When Cs₂Se₃U [Cmcm, no. 63] is calculated with r2SCAN+rVV10 shifted to the HSE06 gap, the refractive index at 589 nm (along a) is 2.00, the refractive index at 589 nm (along b) is 2.08 and the refractive index at 589 nm (along c) is 2.14.
When O on N's site next to Y on Al's site in wurtzite AlN [P63mc] is calculated with r2SCAN, the binding energy (positive if they attract) (O_N(+1) + Y_Al(0) → O_N–Y_Al(+1)) is 0.57 eV and the binding energy (positive if they attract) (O_N(-1) + Y_Al(0) → O_N–Y_Al(-1)) is 0.82 eV.
When LuO₄Sb [P2/c, no. 13] is calculated with HSE06, the computed band gap is 4.09 eV.
We ran r2SCAN on Ag₂BaF₈Zn [P1̄, no. 2] and found that its elastic constant (C24) is -8.9 GPa, its elastic constant (C25) is -0.8 GPa, its elastic constant (C26) is -20.5 GPa, its elastic constant (C34) is -4.1 GPa, its elastic constant (C35) is -0.5 GPa and its elastic constant (C36) is -8.0 GPa.
We ran r2SCAN + SOC on FeSSe [P2₁/c, no. 14] and found that its valence spin splitting is 0.00 meV, its valence spin splitting coefficient α is 0.00 eV Å, its conduction spin splitting is 0.00 meV and its conduction spin splitting coefficient α is 0.00 eV Å.
When Ba₂Fe₃Ge₄Pd [P4₂/mcm, no. 132] (double counting: fixed, bands: r2scan, kelvin: 600) is calculated with r2SCAN+DMFT at 600 K with a fixed double counting, the magnetic ions' share of the states at the poorer edge of the gap by DMFT, taken as 0 if there is no gap or a wide band sets it is 0.00 %.
When FeNaNbSe₃ [P2₁/m, no. 11] is calculated with HSE06, the computed least direct gap is 0.93 eV.
We ran r2SCAN on a PtSrZn(101) slab [Pnma, no. 62] (Sr termination above SrPt) and found that its surface energy is 0.66 J/m2.
We ran r2SCAN+rVV10 shifted to the HSE06 gap on Cl₄F₂ReTl₂ [C2/m, no. 12] and found that its refractive index at long wavelengths is 2.02, its electronic permittivity is 4.09, its refractive index at 589 nm is 2.09, its birefringence at long wavelengths is 0.186, its birefringence at 589 nm is 0.218 and its Abbe number is 19.
When SrTeO₃·H₂O [P2₁/c, no. 14] is calculated with r2SCAN+rVV10 and r2SCAN, the strongest Raman line is 740 cm-1, the strongest Raman line percent of area is 15, the strongest Raman line efficiency is 140 ×10⁻⁹ per cm per sr, the total Raman efficiency is 930 ×10⁻⁹ per cm per sr and the mean electronic permittivity is 3.10.
We ran HSE06 on AgAlSSe [I2₁2₁2₁, no. 24] and found that its complexity factor of the holes in HSE06 is 1.3, its hole mass in HSE06, in the lightest direction is 1.23 mₑ, its hole mass in HSE06, in the heaviest direction is 1.68 mₑ, its least vertical distance from the holes' band to the next, near its edge, in HSE06 is 0.11 eV, its assured complexity factor of the holes in HSE06 is 1.2 and its assured density-of-states mass of the holes in HSE06 is 1.47 mₑ.
We ran r2SCAN on Nb₂S [C2/m, no. 12] and found that its shear modulus is 61.5 GPa, its Young's modulus is 161 GPa, its Poisson ratio is 0.31, its density is 6.83 g/cm³, its hydrostatic bulk modulus is 138 GPa and its universal anisotropy index is 0.57.
When C₄TaTi₃ [Pm3̄m, no. 221] is calculated with r2SCAN, the formation energy is -0.96 eV/atom.
When AgBi₂Mg₅Rh₂ [P4/mbm, no. 127] is calculated with r2SCAN, the volume is 20.4 Å³/atom.
We ran r2SCAN on Ag₂SnSr₃ [Cmmm, no. 65] and found that its field gradient Vzz (Ag) is -2.44 ×10²¹ V/m², its field gradient's asymmetry (Ag) is 0.07, its field gradient Vzz (Sn) is 12.1 ×10²¹ V/m² and its field gradient's asymmetry (Sn) is 0.05.
When a H interstitial defect (Hᵢ) in AgCu₂S₄Sb [I4̄2m, no. 121] (in the growth that favours it most) is calculated with r2SCAN with HSE06 band edges (remark: further charges may be stable), the formation energy with Fermi level in mid gap is 1.18 eV.
When TiTa6W5 [Immm] is calculated with r2SCAN, the interband ε2 (0.5 eV) is 108, the interband ε2 (0.75 eV) is 62, the interband ε2 (1 eV) is 25, the interband ε2 (1.25 eV) is 18, the interband ε2 (1.5 eV) is 16 and the interband ε2 (2 eV) is 15.
When Sr₂P₄O₁₂·6H₂O [P1̄, no. 2] is calculated with r2SCAN shifted to the HSE06 gap, the refractive index at long wavelengths is 1.54, the electronic permittivity is 2.36, the refractive index at 589 nm is 1.55, the birefringence at long wavelengths is 0.027, the birefringence at 589 nm is 0.028 and the Abbe number is 85.
When Ag₃Cl₈Os [C222, no. 21] is calculated with HSE06, the computed band gap is 0.30 eV.
We ran r2SCAN+rVV10 with HSE06 band edges on the orthorhombic LaGaO₃ (110)/antifluorite Li₂O (111) heterointerface and found that its valence offset (film less substrate) is -1.52 eV and its conduction offset (film less substrate) is -2.68 eV.
We ran r2SCAN on LaRh₅ [Imma, no. 74] and found that its resistivity times mean free path along worst axis is 13.3 ×10⁻¹⁶ Ω m².
When chalcostibite copper antimony disulfide [Pnma, no. 62] (at 3 GPa) is calculated with MACE-MPA-0 (machine-learned potential), the volume is 20.3 Å³/atom. Measurements on CuSbS2 (Pnma) at ambient pressure find a volume of 20.70 Å³/atom (diffraction).
When AgAuIn2 [Amm2] is calculated with mBEEF (remark: doubtful: it includes the strain energy of another functional's geometry), the formation energy is -0.17 eV/atom.
We ran r2SCAN on CuLa₄Pt₃ [Pm, no. 6] and found that its nearest neighbours (Pt–Cu) is 2.77 Å and its nearest neighbours (La–Pt) is 2.97 Å.
When a neutral Cl self-interstitial (Clᵢ) in Cl₂KTl [R3̄m, no. 166] (28-atom cell) is calculated with PBEsol, the net spin moment of the cell is 1 μB and the largest spin moment on one atom is 0.170 μB.
We ran HSE06 on Ba₂InNi₂ [R3̄m, no. 166] and found that its density of states within about 0.2 eV of the Fermi level is 0.777 states/eV per atom.
We ran r2SCAN with HSE06 band edges on interstitial H in MgNH [P6/m] (in equilibrium with the phases into which the crystal would decompose) and found that its formation energy with Fermi level at valence band top (charge +1) is -1.57 eV and its formation energy with Fermi level at valence band top (charge -1) is 4.12 eV.
When electrons in GeP2Se6 [R3] is calculated with r2SCAN + SOC (remark: The undoped crystal's own electrons and holes change the coefficient by 10 μV/K or more up to 10¹⁸ per cm³ at 600 K and up to 10¹⁹ at 900 K, and the second set's often at heavier doping and lower temperature too. Those values hang on the gap, and on giving electrons and holes the same relaxation time. r2SCAN usually makes a gap too narrow. HSE06 gives these bands a gap of 1.01 eV), the highest power factor over relaxation time (300 K) is 10 ×10¹⁰ W/(m K² s), the highest power factor over relaxation time (600 K) is 20 ×10¹⁰ W/(m K² s) and the highest power factor over relaxation time (900 K) is 25 ×10¹⁰ W/(m K² s).
When delta-Al₃Pd₂ [P3̄m1, no. 164] is calculated with r2SCAN, the states at the Fermi level is 0.22 per eV per atom.
We ran r2SCAN+rVV10 on Y5CoSb2 [Pnma] (remark: metallic, and in good metals electrons carry most of the heat) and found that its bulk over shear modulus is 1.66, its longitudinal sound speed is 4.44 km/s, its transverse sound speed is 2.57 km/s, its mean sound speed is 2.85 km/s, its Debye temperature is 285 K and its minimum lattice thermal conductivity is 0.60 W/(m K).
When BrCe₂Cl₃H₂ [P3m1, no. 156] is calculated with r2SCAN+rVV10, the electron density of states mass is 12 m_e, the effective density of conduction states at 300 K is 1.1e+21 per cm³, the distance to the next conduction band of its spin is 0.04 eV, the distance to the conduction bottom of the other spin is 0.83 eV, the hole mass is 28 m_e and the hole density of states mass is 15 m_e.
When O₆SnSr₂Ti [Pmm2, no. 25] is calculated with LAK, the computed smallest direct gap is 3.621 eV.